Computed values

compound, space group, case, functional, result, measured
"hexagonal C (0001)/Au (111) interface, fit 2", -, -, r2SCAN+rVV10, work of interfacial separation 0.514 J/m^2; shortest interatomic distance across the interface 3.39 Å; Φ(film) − Φ(substrate) -1.10 eV, -
LiGaO2, Pna21, on the r2SCAN structure, HISS, theoretical direct band gap 6.07 eV, "optical gap 5.6 eV (at an unstated temperature, on a sample made by ion exchange)"